| formula | space group | system | functional | remark | result | observed |
|---|---|---|---|---|---|---|
| Ba5Sr2MgZn2 | P4/mbm | - | r2SCAN meta-GGA | - | net magnetic moment μ 0.00 Bohr magnetons per atom | - |
| Ca2MnIr3Ga4 | P-4m2 | - | r2SCAN meta-GGA | - | number of 4p electrons per gallium atom in filled states 2.4; occupied Ga 4p band centre relative to EF -3.28 eV | - |
| A15 V3Au | Pm-3n | +1.2% biaxial strain in the (001) plane | r2SCAN+SOC | - | mean atomic volume 14.4 Å3/atom | unstrained V3Au (Pm-3m): volume = 15.57 Å³/atom (diffraction) |
| V₆Al₂Mg₁₉O₂₈ | R3, rhombohedral | - | r2SCAN+U | - | heat of formation -2.84 eV/atom | - |
| CoSi₂/Si(111) Schottky contact, with S segregated at the interface | - | - | r2SCAN with HSE06 band edges | this method failed its lab check | n-type Schottky barrier 0.13 eV; p-type Schottky barrier 0.99 eV | - |
| cubic yttrium oxide | - | B_Y, 8a site (0, 0, 0), most favorable growth conditions for the defect | r2SCAN with HSE06 band edges | further charges may be stable | ΔEf(q = +4) with the Fermi energy at the VBM 0.25 eV; ΔEf(q = +3) with the Fermi energy at the VBM 0.82 eV; ΔEf(q = +2) with the Fermi energy at the VBM 1.70 eV; ΔEf(q = +1) with the Fermi energy at the VBM 1.81 eV; ΔEf(q = 0) with the Fermi energy at the VBM 3.19 eV | - |
| La2CuScS5 | Pnma | - | r2SCAN meta-GGA | - | energy offset between the first and second valence bands 0.00 eV | - |
| Co₇Sb₂O₁₂ | C2, monoclinic | - | r2SCAN+U | - | first-neighbor distance r(Co–O) 1.91 Å; first-neighbor distance r(Sb–O) 1.96 Å | - |
| Al₃AgAs₂Se₂ | P4̄m2, tetragonal | V_Al⁰, Wyckoff 2f, x = 0.5, y = 0.5, z = 0.26, aluminum-rich growth conditions | r2SCAN meta-GGA | - | formation energy before geometry optimization 4.67 eV | - |
| PbPd₂La₂ | P4/mbm, tetragonal | - | r2SCAN meta-GGA | - | reflectivity (450 nm) 46 %; reflectivity (550 nm) 43 %; reflectivity (633 nm) 47 %; reflectivity (650 nm) 48 % | - |
| Al₄AuSr | Cmcm, orthorhombic | - | r2SCAN meta-GGA | - | number of 5d electrons per gold atom in filled states 9.5; occupied Au 5d band centre relative to EF -6.33 eV; number of 3p electrons per aluminum atom in filled states 2.3; occupied Al 3p band centre relative to EF -3.24 eV | - |
| K12Zn5GeS12 | P1 | (010) surface | r2SCAN meta-GGA | - | surface energy γ 0.25 J m⁻² | - |
| Sn₂AlBa₂ | Ibam, orthorhombic | - | r2SCAN meta-GGA | - | number of 5p electrons per barium atom in filled states 6.0; occupied Ba 5p band centre relative to EF -13.91 eV; number of 3p electrons per aluminum atom in filled states 2.2; occupied Al 3p band centre relative to EF -3.41 eV; number of 5s electrons per tin atom in filled states 1.6; occupied Sn 5s band centre relative to EF -6.72 eV | - |
| C₁₀H₁₀Cd₂N₄O₁₀ | P2₁/c, monoclinic | - | r2SCAN+rVV10 | - | electron effective mass 25.00 m0 | - |
| hafnium diselenide (HfSe₂) | R3̄m, rhombohedral | - | r2SCAN+rVV10 | - | bulk-to-shear modulus ratio 1.83; longitudinal speed of sound 2.85 km/s; transverse sound velocity 1.60 km/s; Debye-averaged speed of sound 1.78 km/s; Debye characteristic temperature 179 K; κ_min 0.38 W m-1 K-1 | - |
| ruthenium(III) iodide (RuI₃) | P6₃/mcm, hexagonal | Co_Ru, 1-in-6 replacement | r2SCAN+rVV10 | doubtful: the cells may be in different spin or electronic states, so their differences needn't come from the stated change | substitution energy E_sub -0.24 eV | - |
| CdMg₃Se₄ | Pmn2₁, orthorhombic | - | r2SCAN+rVV10 | - | mass per unit volume 3.91 g cm⁻³; energy above the lowest-energy combination of other phases 15 meV atom⁻¹; E_coh 3.47 eV/atom | - |
| FeAg₂GeS₄ | I4̄, tetragonal | - | r2SCAN meta-GGA | - | distance to the convex hull 0.0 meV atom⁻¹; E_coh 3.65 eV/atom; mass per unit volume 4.58 g cm⁻³ | - |
| InGaAl2P4 | Amm2 | Ti substituting for In, 1 in 4 | DFT-LDA | - | total spin moment ms of the cell 0.994 Bohr magnetons; max. atomic spin moment ms 0.593 Bohr magnetons | - |
| Cu₄KF₈ | C2/m, monoclinic | - | r2SCAN+U | - | plasma frequency ωp 0.40 eV; r.m.s. Fermi speed 0.26 ×10⁵ m/s; ρλ 108 ×10⁻¹⁶ Ω m²; minimum plasma frequency 0.11 eV; highest plasma frequency ωp in any direction 0.67 eV; resistivity–mean free path product along the best axis 42.8 ×10⁻¹⁶ Ω m² | - |
| Ti₂HfCaO₇ | P1̄, triclinic | V_Ti, 2i site at (0.08, 0.48, 0.25), under the growth conditions most favorable for the defect | r2SCAN with HSE06 band edges | - | ΔEf(q = +4) with the Fermi energy at the VBM 0.64 eV; ΔEf(q = +3) with the Fermi energy at the VBM 1.21 eV; ΔEf(q = +1) with the Fermi energy at the VBM 3.82 eV; ΔEf(q = 0) with the Fermi energy at the VBM 5.27 eV; ΔEf(q = -1) with the Fermi energy at the VBM 7.18 eV; ΔEf(q = -2) with the Fermi energy at the VBM 8.93 eV | - |
| Mo₃V₃Ti | P1̄, triclinic | - | r2SCAN meta-GGA | - | net magnetic moment μ 0.00 Bohr magnetons per atom | - |
| Al₈Au₃CuCa | C2/m, monoclinic | - | MACE-MPA-0 (machine-learned potential) | - | bulk modulus 100 GPa | - |
| BaAlBO3F2 | P63/m | at 8 GPa | HSE06 hybrid DFT | - | volume strain εV -8.691 % | - |
| SbBO₃ | P2₁/c, monoclinic | temp. 600 K | r2SCAN+rVV10 | - | κ_lat 1.2 W m-1 K-1; isotopically pure lattice thermal conductivity 1.2 W m-1 K-1; polycrystalline lattice thermal conductivity (100 nm grain size) 1.1 W m-1 K-1; lattice thermal diffusivity (D_lat) 0.45 mm²/s; volumetric heat capacity at constant volume 2.72 MJ/(m³ K); heat-capacity-weighted anharmonic phonon linewidth as a percentage of frequency 7.9 | - |
| Bi₄Pb₇Te₁₁Se₂ | P3̄m1, trigonal | - | HSE06 hybrid DFT | - | calculated smallest direct band-gap energy Eg,dir 0.70 eV | - |
| Sn₆NiEr₂ | Cmmm, orthorhombic | - | r2SCAN meta-GGA | - | DOS(EF) 0.31 per eV per atom | - |
| MgBeZn2Te4 | P3m1 | (11-20) surface, 8.5 Å film | HSE06 hybrid DFT | - | calculated bandgap 3.19 eV | - |
| CrVB₄ | I4̄m2, tetragonal | - | r2SCAN meta-GGA | - | heat of formation -0.55 eV/atom | - |
| InZn₂SbO₆ | R3, rhombohedral | - | r2SCAN meta-GGA | signs depend on the cell's orientation | ionic part of the EO coefficient r13 -1.67 pm/V; ionic part of the EO coefficient r33 -1.22 pm/V; ionic part of the EO coefficient r51 -0.48 pm/V; ionic part of the EO coefficient r11 -0.22 pm/V; ionic part of the EO coefficient r22 0.36 pm/V; ionic part of the EO coefficient r41 0.00 pm/V | - |
| ScMgIr2 | Fm-3m | - | r2SCAN meta-GGA | metallic, and in good metals electrons carry most of the heat | Wiedemann–Franz electronic thermal conductivity at 300 K 210 W m-1 K-1; bulk-to-shear modulus ratio 2.09; longitudinal speed of sound 4.80 km/s; transverse sound velocity 2.60 km/s; Debye-averaged speed of sound 2.90 km/s; Debye characteristic temperature 345 K; κ_min 0.89 W m-1 K-1 | - |
| CdGaSbTe | R3m | - | r2SCAN+rVV10 | - | shear modulus G 23 GPa; tensile modulus 58 GPa | - |